cubic MgPd(110)/cubic Ba2MgWO6(110) interface / r2SCAN+rVV10 (remark: this method failed a lab check: work of separation) / separation work 1.24 J/m2
IrPt2Al2 (P-3m1), at 5 GPa / DFT-r2SCAN / volume change -2.303 %
LiCu2Si (Fm-3m, no. 225), at 10 gigapascals / DFT-r2SCAN / V/N 10.8 Å3/atom; vs experiment: LiCu2Si (Fm-3m) at ambient pressure: volume = 12.04 Å³/atom (diffraction)
Sr6CaHf(BO3)6 (R-3, no. 148) / DFT-r2SCAN / average linear TEC at T = 100 K 9.9 10⁻⁶/K / average linear TEC at T = 200 K 14.3 10⁻⁶/K / average linear TEC at T = 300 K 15.9 10⁻⁶/K / average linear TEC at T = 400 K 16.6 10⁻⁶/K / average linear TEC at T = 500 K 17.0 10⁻⁶/K / average linear TEC at T = 700 K 17.5 10⁻⁶/K
SrY2PtO5 (P4/mbm, no. 127) / DFT-r2SCAN / elastic constant C11 216 GPa / elastic constant C12 118 GPa / elastic constant C13 92.5 GPa / elastic constant C33 287 GPa / elastic constant C44 25.3 GPa / elastic constant C66 84.6 GPa
chalcopyrite CuAlS2, vacant copper site (Va_Cu), under the most favorable growth conditions for the defect / r2SCAN with HSE06 band edges / E_form (E_F at midgap) -0.64 eV
TiW2Mn (F-43m, no. 216) / DFT-r2SCAN / plasma frequency ω_p 4.30 eV / r.m.s. Fermi speed 4.46 ×10⁵ m/s / bulk resistivity × electron mean free path 12.5 ×10⁻¹⁶ Ω m²
Ta2TiNb12 (I4/m, no. 87) / HSE03 / computed E_g 0.00 eV
Li2HfZrPt2Ga2 (P-4m2, no. 115) / DFT-HSE06 / computed E_g 1.78 eV
Mg8IrCu2 (C2/m, no. 12) / DFT-r2SCAN / ⟨q_Bader⟩(Mg) 1.44 e / ⟨q_Bader⟩(Ir) -5.12 e / ⟨q_Bader⟩(Cu) -3.18 e
GaN, interstitial zinc diffusion, q=+2 / DFT-r2SCAN / ΔE_m for migration in the (0 0 1) plane 1.08 eV / E_m (3D, upper bound) 1.15 eV
Y2Mg3 (I4/mmm, no. 139) / DFT-r2SCAN / bulk elastic modulus 44 GPa
BaLa2ZnS5 (I4/mcm, no. 140), (101) facet, outermost layer a half layer of S, subsurface S and La, from the bulk band edges / DFT-r2SCAN / surface ionisation energy 5.85 eV
Ta4GeC2S (P-6m2, no. 187) / DFT-r2SCAN / electronic DOS at the Fermi energy 0.38 per eV per atom
SrFe2IrO6(O2) (P-1, no. 2) / r2SCAN+U (remark: has imaginary modes; may be too low, without LO-TO splitting) / phonon cutoff frequency 894 cm^-1
Mg4Au4Cd3Ga (P-43m, no. 215) / DFT-PBEsol / V/N 21.4 Å3/atom
Mn3ZnC (Pm-3m, no. 221), biaxially strained by -2.4% in the (110) plane / MACE-MPA-0 (machine-learned potential) / V/N 11.2 Å3/atom
Cu2Nb8O21 (C2/m, no. 12) / DFT-r2SCAN / elastic constant C46 -1.6 GPa
PdAu15 (P-6m2, no. 187) / DFT-r2SCAN / rms vibrational amplitude of palladium along a single axis at T = 298 K 0.099 Å / rms vibrational amplitude of gold along a single axis at T = 298 K 0.102 Å
Mg3HfZr12 (P4/mmm, no. 123) / DFT-r2SCAN / L* 80 / CIELAB a* 2 / yellowness (b*) 2 / C* (CIELAB color) 3
Ga2Si2O7 (C2/c, no. 15) / G0W0 with spin-orbit coupling / computed E_g 7.25 eV
Fe3Sn2S2 (R-3m, no. 166) / DFT-r2SCAN / net spin moment 1.05 μB/atom
Ca4HfAs4 (P2_12_12_1, no. 19) / DFT-r2SCAN / computed E_g 1.62 eV
Ca4MgGa2 (R-3m, no. 166) / DFT-r2SCAN / nearest-neighbour bond length d(Ca–Ga) 3.10 Å / nearest-neighbour bond length d(Ca–Mg) 3.26 Å
K2Na2US4 (C2/m, no. 12) / r2SCAN+rVV10 / net spin moment 0.00 μB/atom
ScZr2Au (P4mm, no. 99) / DFT-r2SCAN / electronic DOS at the Fermi energy 0.70 per eV per atom
SrPb2S3 (C2/m) / r2SCAN+rVV10 / bulk elastic modulus 59 GPa
NaGdCu6O8 (Pm-3, no. 200) / DFT-r2SCAN / nearest-neighbour bond length d(Cu–O) 1.96 Å / nearest-neighbour bond length d(Gd–O) 2.37 Å / nearest-neighbour bond length d(Na–O) 2.43 Å
thortveitite (Sc2Si2O7), nitrogen replacing oxygen (N_O), on the 4i (0.39, 0, 0.72) site / DFT-HSE06 (remark: further charges may be stable) / trap level E_t − E_v (2+/3+) 1.20 eV / trap depth E_c − E_t (2+/3+) 5.19 eV / trap level E_t − E_v (1+/2+) 1.46 eV / trap depth E_c − E_t (1+/2+) 4.93 eV / trap level E_t − E_v (0/1+) 1.74 eV / trap depth E_c − E_t (0/1+) 4.65 eV
In3GaSe2S2 (R3m), +2% biaxial strain in the (0001) plane / r2SCAN+D3(BJ) (remark: without LO-TO splitting) / top zone-centre optical mode 279 cm^-1
Ca3SbBO3 (P6_3/mmc, no. 194) / DFT-r2SCAN / phonon cutoff frequency 1338 cm^-1 / highest longitudinal-optic mode frequency at the Brillouin zone centre 1314 cm^-1 / average phonon wavenumber 369 cm^-1 / Debye temperature from the mean phonon frequency 708 K / max. phononic bandgap width 292 cm^-1 / zero-point energy correction 68.7 meV/atom
Ca2InAlSe5 (Cmc2_1, no. 36) / r2SCAN+rVV10 / ⟨q_Bader⟩(Ca) 1.53 e / ⟨q_Bader⟩(In) 1.24 e / ⟨q_Bader⟩(Al) 2.23 e / ⟨q_Bader⟩(Se) -1.31 e